BrF2IPb2 (space group P4mm, #99) | r2SCAN shifted to the HSE06 gap+SOC | ordinary refractive index at 589 nm 2.62 | refractive index for 589 nm light polarised parallel to the c-axis 2.32
Ca2MgWO6 (space group P21/c) | r2SCAN (remark: without LO-TO splitting) | top zone-centre optical mode 833 1/cm [lab value: highest zone-centre phonon 836 cm⁻¹ (powder, Raman)]